First-principles data

At the r2SCAN level, Mg2SiO4 (I-42d, #122) shows a C11 of 122 GPa, a C12 of 82.7 GPa, a C13 of 24.3 GPa, a C33 of 73.4 GPa, a C44 of 60.8 GPa and a C66 of 37.9 GPa.

At the r2SCAN level, a (010) slab of Ba2Pd5Sn3 (Ibam, #72) shows a γ_surf of 0.77 J/m^2.

At the PBEsol level, Pb4MgS2Se3 (R-3m) shows a calculated direct band gap of 0.286 eV.

At the r²SCAN+rVV10 level, Re(0001) in contact with Sr-terminated SrHfO3(101) shows an interfacial distance of 2.63 Å.

At the CHGNet 0.3.0 (machine-learned potential) level, KYS2 (R-3m) (on the lattice of KLaS2) shows a single-crystal elastic constant C44 of 5.84 GPa, a Hill-averaged Poisson ratio of 0.281, a polycrystalline longitudinal sound velocity of 3.342 km s⁻¹, a polycrystalline transverse sound velocity of 1.845 km s⁻¹ and an elastic Debye temperature θD of 198.1 K.

According to r²SCAN+U+rVV10 shifted to the HSE06 gap, CsSrCrCl6 (P312, #149) has an ordinary-ray index of refraction at a wavelength of 589 nm of 1.67 and a refractive index at 589 nm for light polarized along c of 1.66.

At the PBEsol level, α-SrSiO3 (C2/c) (+1.2% uniaxial strain along [010]) shows a volume of 14.9 Å^3/atom. In experiments on unstrained SrSiO3 (C2/c), the volume is 14.87 Å³/atom (293 K, diffraction).

According to r²SCAN+rVV10, BaBi5 (Immm, #71) has a width of the energy range where the principal components of Re ε differ in sign of 0.00 eV and a mean ε2 over 800–2500 nm (interband only, no Drude term) of 48.

According to r²SCAN+rVV10, tetragonal Na4OI2(001)/tetragonal K2PtCl4(001) has a work of separation per unit area of 0.13 J/m^2, a shortest nearest-neighbour distance across the interface of 3.46 Å and an interface dipole of 0.40 eV.

According to r2SCAN, La2Pt4In3Sn (P-4m2, #115) has a DOS(EF) (with SOC) of 0.57 per eV per atom.

At the HSE06 level, Cs3MnO3 (P-1, #2) shows a calculated band gap Eg of 3.13 eV.

According to r2SCAN, Sc2OsAu (P4/mmm, #123) has a density of states N(E) averaged over approximately EF ± 0.2 eV of 0.425 states/eV per atom, an average electron speed at the Fermi level of 6.287 10⁵ m/s, a Voigt–Reuss–Hill shear modulus of 55.94 GPa, a Young's modulus (Voigt–Reuss–Hill average) of 147.5 GPa, a single-crystal elastic constant C11 of 236.2 GPa and a single-crystal elastic constant C12 of 87.29 GPa.

According to r2SCAN, ordered Ba0.5Sr1.5NpN3 (C2/m, #12) has an absolute value of the spin moment μS at the Np site (SOC included) of 1.58 μ_B.

According to r2SCAN, orthorhombic PbHfO3 (Pbam, #55) has a Pb 6s electron count per atom (filled states) of 1.8, a band center ε_6s − E_VBM of occupied Pb states of -5.53 eV, a Pb 6p electron count per atom (filled states) of 0.9, a band center ε_6p − E_VBM of occupied Pb states of -3.09 eV, a Hf 5d electron count per atom (filled states) of 1.7 and a band center ε_5d − E_VBM of occupied Hf states of -3.52 eV.

At the r2SCAN level, spinel Li2ZnCl4 shows an energy above the convex hull of 0.0 meV per atom, an atomisation energy per atom of 3.18 eV per atom and a calculated density of 2.67 g/cm3.

At the HSE06 level, La3GdN4 (P1, #1) shows a calculated band gap Eg of 1.57 eV.

According to DD-RSH-CAM, a fluorine vacancy defect (VF) in CaZr2F10 (C2/c, #15) has a (+/0) thermodynamic transition level above the valence band edge of 9.78 eV, a (+/0) thermodynamic transition level below the conduction band edge of 2.51 eV, a (0/-) thermodynamic transition level above the valence band edge of 10.88 eV and a (0/-) thermodynamic transition level below the conduction band edge of 1.41 eV.

At the r2SCAN level, a (10-10) film of TiPdIn (about 8 Å thick, with Mg for the outermost In) shows a work function Φ of 3.90 eV.

According to r2SCAN, FeNi5Pt6 (Immm) has a Fe 3d partial density of states at the Fermi level per eV per Fe atom of 0.40, a Ni 3d partial density of states at the Fermi level per eV per Ni atom of 1.26 and a Pt 5d partial density of states at the Fermi level per eV per Pt atom of 0.47.

At the HSE06 level, Rb2SrMgBr6 (P21/c) shows a calculated band gap Eg of 5.55 eV.

At the r2SCAN level, Ta6Mo5Ni (Immm, #71) shows a DOS(EF) (with SOC) of 0.56 per eV per atom.

According to r²SCAN+rVV10, Rb3Bi2InS6 (C2/m) has an energy above the convex hull of 26 meV per atom, an atomisation energy per atom of 3.38 eV per atom, a calculated density of 4.98 g/cm3 and a formation energy with SOC of -0.930 eV per atom.

At the r²SCAN+rVV10 level, the HfSe2 monolayer/Sn(100) interface shows a work per unit area to rigidly separate the interface of 0.391 J/m^2, an interlayer distance of 3.28 Å, a contact work function of 4.22 eV and a vacuum level shift on adding the 2D layer of 0.731 eV.

At the r2SCAN level, B substituting for C (site 2 of 7) in TiHf5NbC7 (Cm) (1 in 21) shows a ΔE_sub of 1.01 eV.